First-principles data

POCl₃ (space group Pmn2₁)
functional: HSE06+D3
a-axis lattice constant: 9.663 Å
lattice parameter b: 5.903 Å
unit-cell parameter c: 5.228 Å
calculated density: 1.708 g/cc
mean NN distance: 1.769 Å

InSbSe2 (space group R-3m)
functional: r2SCAN meta-GGA
a-axis lattice constant: 4.202 Å
unit-cell parameter c: 21.36 Å
calculated density: 6.017 g/cc
mean NN distance: 2.970 Å
shortest interatomic distance: 2.929 Å

Ca₄Si₂Se₇S (space group Pm)
functional: r2SCAN meta-GGA
a-axis lattice constant: 6.200 Å
lattice parameter b: 9.915 Å
unit-cell parameter c: 6.237 Å
calculated density: 3.712 g/cc
mean NN distance: 2.415 Å
∠(a, c) of the conventional cell: 110.8 degrees

AgCs₂F₄ (space group Cmce)
functional: rVV10
a-axis lattice constant: 14.450 Å
lattice parameter b: 6.404 Å
unit-cell parameter c: 6.403 Å

CeSi (space group Pnma), [010] axis strained uniaxially by +0.8%
functional: DFT (PBEsol)
a-axis lattice constant: 8.069 Å
lattice parameter b: 3.865 Å
unit-cell parameter c: 5.730 Å
calculated density: 6.252 g/cc
mean NN distance: 2.727 Å
shortest center-to-vertex distance in the Ce coordination polyhedron: 2.994 Å
expt.: CeSi (Pnma): a = 8.301, b = 3.966, c = 5.965 Å (295 K, neutron powder diffraction, on the paper's own axes); unstrained CeSi (Pnma): density 5.67 g/cm³ (X-ray density)

PbGe₂Si₅ (space group Pmm2), pressure: 2 GPa
functional: r2SCAN meta-GGA
a-axis lattice constant: 3.965 Å
lattice parameter b: 3.970 Å
unit-cell parameter c: 11.30 Å
calculated density: 4.601 g/cc
mean NN distance: 2.408 Å
shortest center-to-vertex distance in the Ge coordination polyhedron: 2.394 Å

ZrPt3Al2 (space group P63/mmc)
functional: r2SCAN meta-GGA
a-axis lattice constant: 4.277 Å
unit-cell parameter c: 12.24 Å

In₂Pd₃La (space group P6₃/mmc), Cd_{In} center, 25% Cd doping
functional: r2SCAN meta-GGA
a-axis lattice constant: 4.636 Å
unit-cell parameter c: 13.22 Å
doped-site bond distance d_avg, averaged over the 7 nearest neighbours: 2.812 Å
per-atom volume change ΔV/V_0: -0.393 %

CeTl₂P₂S₇ (space group P2₁/c)
functional: r2SCAN+D3
remark: D3 may have made this false
a-axis lattice constant: 9.304 Å
lattice parameter b: 6.726 Å
unit-cell parameter c: 20.468 Å
angle between the a and c axes: 108.26 degrees

BaSr5Si2O10 (space group Fmm2), -3.6% biaxial strain in the (001) plane
functional: r2SCAN meta-GGA
a-axis lattice constant: 9.471 Å
lattice parameter b: 10.46 Å
unit-cell parameter c: 10.33 Å
calculated density: 5.138 g/cc
mean NN distance: 2.003 Å
shortest center-to-vertex distance in the Si coordination polyhedron: 1.620 Å

SnGe₅Se₅Te (space group P3m1), pressure: 1.5 GPa
functional: HSE06 hybrid DFT
a-axis lattice constant: 3.992 Å
unit-cell parameter c: 20.64 Å
calculated density: 5.854 g/cc
mean NN distance: 2.700 Å
shortest center-to-vertex distance in the Se coordination polyhedron: 2.654 Å
maximum first-shell Se–neighbour separation r_max: 3.034 Å

Ga₄HgSb₄Te (space group R3m), [11-20] axis strained uniaxially by -1%
functional: r2SCAN meta-GGA
a-axis lattice constant: 4.378 Å
unit-cell parameter c: 54.32 Å
calculated density: 6.084 g/cc
mean NN distance: 2.660 Å
shortest center-to-vertex distance in the Ga coordination polyhedron: 2.632 Å
maximum first-shell Ga–neighbour separation r_max: 2.672 Å

Al₃Ga₂As₂Sb₃ (space group R3m), pressure: 1.5 GPa
functional: HSE06 hybrid DFT
a-axis lattice constant: 4.183 Å
unit-cell parameter c: 51.41 Å
calculated density: 4.703 g/cc
mean NN distance: 2.524 Å
⟨d_NN⟩ (As site, 4-fold coordination): 2.503 Å

CoPS₃ (space group C2/m)
functional: rev-vdW-DF2
a-axis lattice constant: 5.806 Å
lattice parameter b: 10.034 Å
unit-cell parameter c: 6.284 Å
angle between the a and c axes: 107.62 degrees
expt.: a = 5.895, b = 10.19 Å (monoclinic layered, single crystal, 160 K, single-crystal neutron diffraction, on the paper's own axes)

NbGaO₄ (space group C2/m), [100] axis strained uniaxially by +1.5%
functional: HSE06 hybrid DFT
a-axis lattice constant: 12.69 Å
lattice parameter b: 3.758 Å
unit-cell parameter c: 6.598 Å
calculated density: 5.036 g/cc
mean NN distance: 1.875 Å
shortest center-to-vertex distance in the O coordination polyhedron: 1.785 Å
expt.: NbGaO4 (C2/m): a = 12.66, b = 3.792, c = 6.615 Å (diffraction, on the paper's own axes)

KOH (space group P2₁/c)
functional: AM05
a-axis lattice constant: 5.587 Å
lattice parameter b: 3.975 Å
unit-cell parameter c: 7.948 Å
angle between the a and c axes: 111.16 degrees
expt.: a = 5.947 Å (77 K, neutron powder diffraction, on the paper's own axes)